DFT results

Crystal & Space group & observed & Method & Result \\
\hline
vanadium tungsten arsenide (VWAs$_4$) & Cm & - & r2SCAN meta-GGA & Curie point 114 K; mean-field transition temperature T$_{MF}$ 154 K; paramagnetic Curie temperature θ$_p$ 154 K; spin-wave bandwidth 170 meV \\
CrPTe & P213 & - & r2SCAN meta-GGA & Curie point 530 K; mean-field transition temperature T$_{MF}$ 686 K; paramagnetic Curie temperature θ$_p$ 686 K; spin-wave bandwidth 168 meV; spin-wave stiffness 382 meV Å²; exchange stiffness constant 7.5 pJ/m \\
Fe$_2$Sc$_2$GeSiB & Cm & - & r2SCAN meta-GGA & Curie point 287 K; mean-field transition temperature T$_{MF}$ 452 K; paramagnetic Curie temperature θ$_p$ -749 K; spin-wave bandwidth 322 meV \\
manganese scandium oxide (MnScO$_3$) & P2$_1$/c & Curie-Weiss temperature = -100 K (roughly, from the magnetic susceptibility) & r2SCAN+U & Curie point 33 K; mean-field transition temperature T$_{MF}$ 54 K; paramagnetic Curie temperature θ$_p$ 53 K; spin-wave bandwidth 14 meV; spin-wave stiffness 15 meV Å²; exchange stiffness constant 0.44 pJ/m \\
MgAlF6 & Fm-3m & - & r2SCAN meta-GGA & Curie point 127 K; mean-field transition temperature T$_{MF}$ 194 K; paramagnetic Curie temperature θ$_p$ 194 K; spin-wave bandwidth 910 meV \\
potassium sodium zinc fluoride (K$_2$NaZnF$_6$) & Fm$\bar{3}$m & - & r2SCAN meta-GGA & Curie point 102 K; mean-field transition temperature T$_{MF}$ 127 K; paramagnetic Curie temperature θ$_p$ 127 K; spin-wave bandwidth 87 meV \\
CoOs(NH$_3$)$_6$(SCN)$_6$ & P$\bar{1}$ & - & r2SCAN+rVV10 & Curie point 0.87 K; mean-field transition temperature T$_{MF}$ 1.3 K; paramagnetic Curie temperature θ$_p$ 1.3 K; spin-wave bandwidth 1.3 meV; spin-wave stiffness 6.2 meV Å²; exchange stiffness constant 0.00 pJ/m \\
Co2GaGe & P4/mmm & - & r2SCAN meta-GGA & Curie point 338 K; mean-field transition temperature T$_{MF}$ 437 K; paramagnetic Curie temperature θ$_p$ 437 K; spin-wave bandwidth 602 meV \\
calcium manganese oxide (Ca$_2$Mn$_3$O$_8$) & C2/m & Curie-Weiss temperature = -150.5 K (by magnetic susceptibility, on a polycrystal) & r2SCAN+U & Curie point 13 K; mean-field transition temperature T$_{MF}$ 32 K; paramagnetic Curie temperature θ$_p$ 32 K; spin-wave bandwidth 13 meV; spin-wave stiffness 4.4 meV Å²; exchange stiffness constant 0.10 pJ/m \\
titanium vanadium oxide (TiVO$_4$) & Pmn2$_1$ & - & r2SCAN+U & Curie point 30 K; mean-field transition temperature T$_{MF}$ 41 K; paramagnetic Curie temperature θ$_p$ 41 K; spin-wave bandwidth 33 meV; spin-wave stiffness 62 meV Å²; exchange stiffness constant 0.37 pJ/m \\
intermetallic V$_5$Co & Cmmm & - & r2SCAN meta-GGA & Curie point 172 K; mean-field transition temperature T$_{MF}$ 235 K \\
HfV3O9 & Cc & - & r2SCAN+U & Curie point 4.2 K; mean-field transition temperature T$_{MF}$ 6.9 K; paramagnetic Curie temperature θ$_p$ 6.9 K; spin-wave bandwidth 6.7 meV; spin-wave stiffness 15 meV Å²; exchange stiffness constant 0.03 pJ/m \\